- Sr2In7Ga [P-4m2]: r2SCAN meta-GGA formation energy relative to the convex hull 21 meV/atom, cohesive energy Ec 2.72 eV per atom, density of states at the Fermi level 0.22 per eV per atom, bare linear specific-heat coefficient γb 5.2 mJ/(mol K²), density ρ 6.14 g cm⁻³
- tetragonal YCo2Ge2 [I4/mmm, #139]: PBEsol+DMFT electronic specific heat coefficient 9.685 mJ/(mol K²)
- cubic HoIn3 [Pm-3m, #221]: r2SCAN meta-GGA Cv(50 K) 56.0 J/(mol K), Cv(100 K) 84.8 J/(mol K), Cv(200 K) 95.6 J/(mol K), Cv(298 K) 98.0 J/(mol K), Cv(600 K) 99.2 J/(mol K), Cv(1000 K) 99.6 J/(mol K)
- tetragonal Be2SbI [I-42d, #122]: r2SCAN, harmonic, at constant volume harmonic heat capacity at 298 K by r2SCAN 85.6 J/(mol K)
- orthorhombic Au5As3 [Amm2, #38]: r2SCAN meta-GGA formation energy relative to the convex hull 95 meV/atom, cohesive energy Ec 3.15 eV per atom, density of states at the Fermi level 0.27 per eV per atom, bare linear specific-heat coefficient γb 5.12 mJ/(mol K²), density ρ 12.86 g cm⁻³, formation energy with SOC 0.068 eV per atom
- orthorhombic Ba4In3Sn [Pmm2, #25]: r2SCAN meta-GGA formation energy relative to the convex hull 49 meV/atom, cohesive energy Ec 2.96 eV per atom, density of states at the Fermi level 0.62 per eV per atom, bare linear specific-heat coefficient γb 11.76 mJ/(mol K²), density ρ 5.09 g cm⁻³, formation energy with SOC -0.635 eV per atom
- tetragonal ScMgIr2 [P4/mmm, #123]: r2SCAN meta-GGA formation energy relative to the convex hull 6 meV/atom, cohesive energy Ec 5.77 eV per atom, density of states at the Fermi level 0.31 per eV per atom, bare linear specific-heat coefficient γb 2.96 mJ/(mol K²), density ρ 12.06 g cm⁻³, formation energy with SOC -0.743 eV per atom
- cubic Cr3IrN [Pm-3m, #221]: PBEsol+DMFT electronic specific heat coefficient 26.450 mJ/(mol K²)
- La2AsTe [P4/mmm]: PET-OMAD-S (machine-learned potential) lowest optical-branch frequency at the BZ center (negative for an imaginary mode) 41.36 cm-1, directionally averaged linear coefficient of thermal expansion (CTE) at 300 K 12.30 ppm/K, linear thermal expansivity normal to the c-axis at 300 K 11.47 ppm/K, CTE ∥ c at 300 K 13.96 ppm/K, average Grüneisen parameter at 300 K 1.870, constant-pressure heat capacity (Cp) at 300 K 99.60 J/(mol K)
- wurtzite-stannite Cu2CdGeS4 [Pmn21]: harmonic phonons in HSE06 (as a correction to r2SCAN's) phonon entropy at 298 K calculated with the HSE06 hybrid functional 256.0 J/(mol K), heat capacity at 298 K in the harmonic approximation (HSE06) 180.8 J/(mol K), first phononic band gap edge ratio ω_top/ω_bottom from HSE06 (1 when there is no gap) 1.08, ω_max(Γ) (HSE06, no LO-TO splitting) 401 cm-1, wavenumber of the largest imaginary mode at the HSE06 level (written as negative, 0 if absent) 0 cm-1, minimum Γ-point optical mode frequency with the HSE06 hybrid functional (imaginary modes negative) 52 cm-1; vs measured: highest zone-centre phonon = 388 cm⁻¹ (powder, 295 K, micro-Raman)
- tetragonal CaBi2O6 [P42/mnm, #136]: r2SCAN meta-GGA lattice vibrational entropy at 50 K 16.2 J/(mol K), lattice vibrational entropy at 100 K 54.9 J/(mol K), lattice vibrational entropy at 200 K 134.1 J/(mol K), lattice vibrational entropy at 298 K 199.8 J/(mol K), lattice vibrational entropy at 600 K 338.4 J/(mol K), lattice vibrational entropy at 1000 K 449.1 J/(mol K)
- Fe5PbAl4 [P4/mmm]: PBEsol+DMFT electronic specific heat coefficient 88.14 mJ/(mol K²)